When RbK2H2F (space group I4/mmm) (under biaxial strain of -0.75% in the (001) plane) is calculated with HSE06, the calculated smallest direct gap is 4.960 eV.
When La5Co2Ag (space group I4/mcm) is calculated with r2SCAN, the mean Bader charge (La) is 0.90 e, the mean Bader charge (Co) is -1.51 e and the mean Bader charge (Ag) is -1.48 e.
We ran r2SCAN+rVV10 shifted to the HSE06 gap on KPbAlCl6 (space group P312) and found that its onset of direct absorption at 1 per μm is 5.08 eV, its calculated onset above band gap is 0.12 eV, its onset of direct absorption at 10 per μm is 5.30 eV, its direct absorption at 589 nm is 0.00 per μm and its efficiency of an ideal solar cell 0.5 μm thick by direct absorption is 0.0 %.
When Mg3AuAl3Ge2 (space group P-62m) is calculated with r2SCAN, the electrons per atom (filled shells, Au 5d) is 9.5, the band centre from the Fermi level (filled shells, Au 5d) is -6.57 eV, the electrons per atom (filled shells, Al 3p) is 2.5, the band centre from the Fermi level (filled shells, Al 3p) is -4.56 eV, the electrons per atom (filled shells, Ge 4s) is 1.4 and the band centre from the Fermi level (filled shells, Ge 4s) is -9.24 eV.
We ran r2SCAN+rVV10 on RaIF (space group P4/nmm) and found that its hole mass (in the ab plane) is 1.2 m_e and its hole mass (along c) is 15 m_e.
When Pd8Cu2Ag (space group C2/m) is calculated with r2SCAN, the resistivity times mean free path along worst axis is 14.5 ×10⁻¹⁶ Ω m² and the spin polarisation of current is 11 %.
We ran r2SCAN on Li4Ag4Al (space group I4/mmm) and found that its volume is 15.9 Å³ per atom.
When Sr7Mg2Sb2Te6 (space group P-3m1) is calculated with HSE06, the calculated least direct gap is 2.51 eV and the calculated band gap with spin-orbit coupling is 1.67 eV.
When Hf4NbC5 (space group R-3m) is calculated with r2SCAN, the mean interband ε2 from 800 to 2500 nm is 19.
We ran r2SCAN+rVV10 on CsHoCoSe3 (space group Cmcm) (at 600 K) and found that its median speed (heat carriers along the best direction) is 1.3 km/s and its median lifetime (heat carriers along the best direction) is 4.4 ps.
When Sc3InN (111) grown on SrMg2Bi2 (0001) is calculated with r2SCAN+rVV10 (remark: this method failed a lab check: work of separation), the work of separation is 1.31 J/m².
We ran r2SCAN on CaMgAu2In2 (space group P-3m1) and found that its density of states within about 0.2 eV of the Fermi level is 0.379 states/eV per atom.
We ran HSE03 on the (100) Ag2CuPS4 surface (space group I-4) (8.3 Å thick film) and found that its surface ionization energy is 6.13 eV.
When Cs2Ba3Bi4 (space group Pnma) is calculated with r2SCAN+rVV10, the density is 6.21 g/cm³, the energy above competing phases is 11 meV/atom and the cohesive energy is 2.97 eV/atom.
We ran HSE06 + SOC on Ge/Si0.96875Sn0.03125 on Si0.3125Ge0.6875(001) and found that its electron barrier from the first layer into the second is -0.647 eV, its hole barrier from the first layer into the second is 0.649 eV, its calculated first layer's gap is 0.699 eV and its calculated second layer's gap is 0.701 eV.
We ran r2SCAN+rVV10 on La2YMgN (space group P4/mmm) and found that its volume is 26.1 Å³ per atom.
When Ag7SeS2F2 (space group Imm2) is calculated with r2SCAN, the electrons per atom (filled shells, F 2p) is 5.7 and the band centre from the Fermi level (filled shells, F 2p) is -3.77 eV.
When Na2ClF6 (space group P21/c) is calculated with r2SCAN, the field gradient Vzz (Na) is 0.98 ×10²¹ V/m², the field gradient's asymmetry (Na) is 0.78, the quadrupole coupling size (Na) is 2.46 MHz, the highest NQR line (Na) is 1.35 MHz, the field gradient Vzz (Cl) is -50.9 ×10²¹ V/m² and the field gradient's asymmetry (Cl) is 0.01.
When La4BiAs2Te (space group P2/m) is calculated with PBEsol, the lowest optical phonon at the zone centre (negative if imaginary) is 62.35 cm⁻¹.
We ran r2SCAN+rVV10 on amorphous (Al2O3)0.397(Lu2O3)0.328(HfO2)0.276 (remark: a learned potential made the glass; this method failed its lab check; its conductivities tend to be low) and found that its Allen-Feldman thermal conductivity (600 K) is 0.896 W/(m K).
We ran r2SCAN on Ir3Zn (space group I4/mmm) and found that its interband ε2 (3 eV) is 23 and its interband ε2 (5 eV) is 6.2.
When Sc4MgCo3 (space group P4/mmm) is calculated with r2SCAN, the volume is 17.7 Å³ per atom.
We ran r2SCAN+rVV10 shifted to the HSE06 gap on Rb4CuAgP2 (space group C2/m) and found that its refractive index at long wavelengths is 2.44, its electronic permittivity is 5.94, its refractive index at 589 nm is 2.87, its birefringence at long wavelengths is 0.358, its birefringence at 589 nm is 0.704 and its onset of direct absorption at 1 per μm is 2.24 eV.
We ran PBEsol on Ga4AsP3 (space group P-43m) (temperature: 300) and found that its lattice thermal conductivity along c at 300 K by the Boltzmann equation in PBEsol is 43.75 W/(m K).
When rutile TiO2 (space group P42/mnm) is calculated with PBEsol, the elastic constant C44 is 120.1 GPa, the Poisson's ratio (Hill average) is 0.289, the longitudinal speed of sound in a polycrystal is 9.391 km/s, the transverse speed of sound in a polycrystal is 5.118 km/s and the elastic Debye temperature is 780.5 K. In experiments on TiO2 (P42/mnm), the C44 is 124 GPa, the Poisson's ratio is 0.28 (296 K, purity 99.6%, sample density 4.01 g/cm3), the longitudinal speed of sound is 9.21 km/s (rutile, isotropic polycrystalline average), the transverse speed of sound is 5.138 km/s (rutile, single crystal, 298 K, Hill average from single-crystal constants, ultrasonic pulse) and the Debye temperature is 752 K (rutile, 350 to 700 K, calorimetric, average from high-temperature heat capacity, heat capacity Debye fit).
When Sr2AuO3 (space group Immm) is calculated with r2SCAN (remark: has imaginary modes; without LO-TO splitting), the highest zone-center phonon is 538 cm⁻¹.
When Y2Te3 (space group Immm) is calculated with HSE06+D3, the calculated least direct gap is 1.75 eV, the calculated band gap with spin-orbit coupling is 0.57 eV, the density is 5.67 g/cm³ and the energy above competing phases is 74 meV/atom.
We ran HSE06 + SOC on holes in YB4 (space group P4/mbm) and found that its highest power factor over relaxation time (300 K) is 0.14 ×10¹⁰ W/(m K² s), its highest power factor over relaxation time (600 K) is 1.3 ×10¹⁰ W/(m K² s) and its highest power factor over relaxation time (900 K) is 3.6 ×10¹⁰ W/(m K² s).
When BaAgGe (space group Imm2) is calculated with r2SCAN, the electrons per atom (filled shells, Ge 4p) is 3.6 and the band centre from the Fermi level (filled shells, Ge 4p) is -2.32 eV.
We ran HSE06+D3 on rhodium(III) bromide (space group C2/m) and found that its lowest optical phonon at the zone centre (negative if imaginary) is 77.69 cm⁻¹.
When RbTiTe2 (space group C2/c) is calculated with r2SCAN+rVV10, the distance to the next valence band of its spin is 0.01 eV.
When ZrTi2C3 (space group I4/mmm) is calculated with PET-MAD-S 1.6 (machine-learned potential), the volume is 11.3 Å³ per atom.